tetragonal Bi2InAg (P4/mmm, no. 123) by r2SCAN+rVV10 => wavelength (dip in reflectance) 740 nm, reflectance (dip in reflectance) 64 %
triclinic La2GeO7C (P-1, no. 2) by DFT-r2SCAN => highest mode slope 6.9 cm-1/GPa, highest mode Gruneisen parameter 0.46, bulk modulus 96 GPa
orthorhombic ZnPd2Am2 (Immm, no. 71) by DFT-r2SCAN => resistivity times mean free path along worst axis 23.5 ×10⁻¹⁶ Ω m², spin polarisation of current -48 %
tetragonal CuHfGeAs (P4/nmm, no. 129), gap: HSE06 by r2SCAN, with independent particles => thickness for an optical density of 3 at 193 nm 41 nm, film's refractive index n at 193 nm 1.94, film's extinction coefficient k at 193 nm 2.55
CdGaSbS (Pmn21), temperature: 600, bands: hse06, carriers: holes, doping: 19 by strained cells' stresses (r2SCAN+rVV10) => longitudinal modulus, as AMSET was given it 90 GPa
monoclinic ordered Mg0.5Cd0.5Br2 (C2/m, no. 12) by r2SCAN+rVV10 => electron mass within layers 0.31 m_e, electron density of states mass 0.35 m_e, effective density of conduction states at 300 K 5.2e+18 per cm³, distance to the next conduction band 1.68 eV, hole mass 1.6 m_e, hole mass within layers 1.2 m_e
rhombohedral AgTlNa2Cl6 (R3, no. 146) by r2SCAN+rVV10 => volume 24.6 Å³/atom
trigonal SnGe2Te3 (P3m1, no. 156) by r2SCAN+rVV10 => computed band gap 0.00 eV
cubic CoLiC4O4 (P-43m, no. 215), at 8 GPa by HSE06+BSE => energy of the lowest bright exciton 3.234 eV, refractive index at 589 nm with excitons 1.875
(301)-oriented tetragonal ZrHf2Ge2 surface (P4/mbm, no. 127) by DFT-r2SCAN => surface energy 2.03 J/m2
tetragonal GaRh2CaGe (P4/nmm, no. 129) by DFT-r2SCAN => elastic constant (C11) 176 GPa, elastic constant (C12) 84.1 GPa, elastic constant (C13) 109 GPa, elastic constant (C33) 175 GPa, elastic constant (C44) 37.9 GPa, elastic constant (C66) 53.0 GPa
PbBr2 (Fm-3m) by DFT-HSE06 => volume 33.4 Å³/atom; vs measured: PbBr2 (Pnma): volume 30.32 Å³/atom (diffraction)
(211)-oriented tetragonal Pd8Mg surface (I4/mmm, no. 139) by DFT-r2SCAN => surface energy 1.69 J/m2
LiP (P21/c), at 300 K by DFT-r2SCAN => cubic forces at classical thermal displacements percent of harmonic 21, four phonon percent of heat carrying phonons scattering 10, tunnelling percent of conductivity 21
monoclinic CoCu2SiO5 (C2/m, no. 12), double counting: fixed, bands: r2scan, kelvin: 600 by r2SCAN+DMFT at 600 K with a fixed double counting, paramagnetic => paramagnet's gap by DMFT 2.12 eV, paramagnet's largest lasting local moment along one axis by DMFT 2.84 μB, largest instantaneous local moment along one axis by DMFT 2.86 μB
chalcopyrite InCuSe2, Mg incorporated on the In sublattice (Mg_In) by r2SCAN with HSE06 band edges => transition level above valence band (0/-1) 0.03 eV, transition level below conduction band (0/-1) 0.72 eV